Calculated properties

With r2SCAN+U, we obtain for AgNiCl3 [R3c] a largest atomic magnetic moment of 1.66 Bohr magnetons, a volume magnetization μ_0M of 0.00 T and an energetic preference for ferromagnetism over the lowest-lying alternative ordering of -68 meV per magnetic atom.
Calculations on Li4Fe3TiO8 [C2/m] with r2SCAN+U yield a largest atomic magnetic moment of 3.96 Bohr magnetons, a volume magnetization μ_0M of 0.00 T and an energetic preference for ferromagnetism over the lowest-lying alternative ordering of -5 meV per magnetic atom.
Calculations on K3Fe2Cl9 [C2] with r2SCAN+U+rVV10 yield a largest atomic magnetic moment of 3.97 Bohr magnetons, a volume magnetization μ_0M of 0.00 T and an energetic preference for ferromagnetism over the lowest-lying alternative ordering of -56 meV per magnetic atom.
With r2SCAN+rVV10, we obtain for KTcF6 [R-3] (remark: the magnetic order is undecided) a largest atomic magnetic moment of 1.08 Bohr magnetons, a volume magnetization μ_0M of 0.21 T and an energetic preference for ferromagnetism over the lowest-lying alternative ordering of 0.0 meV per magnetic atom.
With r2SCAN, we obtain for CuGaO(PO4) [C2/m] a largest atomic magnetic moment of 0.68 Bohr magnetons, a volume magnetization μ_0M of 0.00 T and an energetic preference for ferromagnetism over the lowest-lying alternative ordering of -3 meV per magnetic atom.
Calculations on Rb2Mo2OBr6 [I4/mmm] with r2SCAN+U+rVV10 yield a largest atomic magnetic moment of 1.34 Bohr magnetons and a volume magnetization μ_0M of 0.00 T.
With r2SCAN+U, we obtain for orthorhombic YMnO3 [Pnma] a largest atomic magnetic moment of 3.35 Bohr magnetons, a volume magnetization μ_0M of 0.82 T and an energetic preference for ferromagnetism over the lowest-lying alternative ordering of 2 meV per magnetic atom. As measured, it has an ordered moment of 3.89 μB (for Mn, 1.7 K, neutron powder diffraction). As measured, YMnO3 (hexagonal, P63cm) has a saturation moment per atom of 0.04 μB (in a saturating field, average per Mn over oxygen-deficient strained film on Al2O3 with coexisting ferromagnetic and antiferromagnetic regions, SQUID magnetometry).
With r2SCAN+U, we obtain for LiV4O8 [C2/m] (remark: the magnetic order is undecided) a largest atomic magnetic moment of 1.14 Bohr magnetons, a volume magnetization μ_0M of 0.00 T, an absolute DOS spin polarization at E_F of 0.0 % and an energetic preference for ferromagnetism over the lowest-lying alternative ordering of -3 meV per magnetic atom.
Calculations on Rb3CrF7 [P4/mbm] with r2SCAN+U (remark: the magnetic order is undecided) yield a largest atomic magnetic moment of 1.62 Bohr magnetons, a volume magnetization μ_0M of 0.00 T and an energetic preference for ferromagnetism over the lowest-lying alternative ordering of 0.0 meV per magnetic atom.
Calculations on AlTiO3 [Pnma] with r2SCAN+U yield a largest atomic magnetic moment of 0.75 Bohr magnetons, a volume magnetization μ_0M of 0.00 T and an energetic preference for ferromagnetism over the lowest-lying alternative ordering of -1 meV per magnetic atom.
Calculations on Li2MnVF6 [R3] with r2SCAN+U yield a largest atomic magnetic moment of 4.23 Bohr magnetons, a volume magnetization μ_0M of 0.21 T and an energetic preference for ferromagnetism over the lowest-lying alternative ordering of -9 meV per magnetic atom.
With r2SCAN+U, we obtain for CrAs2O7 [P21/c] a largest atomic magnetic moment of 1.70 Bohr magnetons, a volume magnetization μ_0M of 0.17 T and an energetic preference for ferromagnetism over the lowest-lying alternative ordering of 2 meV per magnetic atom.
With r2SCAN, we obtain for V5C2N3 [I4/mmm] a largest atomic magnetic moment of 1.05 Bohr magnetons, a volume magnetization μ_0M of 0.00 T and an absolute DOS spin polarization at E_F of 0.0 %.
With r2SCAN, we obtain for Cu2ZrF10 [P-6m2] a largest atomic magnetic moment of 1.23 Bohr magnetons and a volume magnetization μ_0M of 0.27 T.
Calculations on Cr3CNCl2 [R3m] with r2SCAN+rVV10 (remark: the magnetic order is undecided) yield a largest atomic magnetic moment of 2.39 Bohr magnetons, a volume magnetization μ_0M of 0.39 T and an energetic preference for ferromagnetism over the lowest-lying alternative ordering of -278 meV per magnetic atom.
Calculations on potassium hexachloromolybdate(IV) [I4/mmm] with r2SCAN+rVV10 yield a largest atomic magnetic moment of 1.33 Bohr magnetons, a volume magnetization μ_0M of 0.00 T and an energetic preference for ferromagnetism over the lowest-lying alternative ordering of -11 meV per magnetic atom.